DFT results

zinc-blende InP [F-43m], -2.25% uniaxial strain along [001] by Vashishta (force field) => cell volume per atom 25.1 Å^3/atom; vs measured: unstrained InP (F-43m): volume 25.03 Å³/atom (diffraction)
Fe₃TiO₆ [P1] by r2SCAN+U => ρ 5.00 g/cm³, formation energy with respect to competing phases 17 meV/atom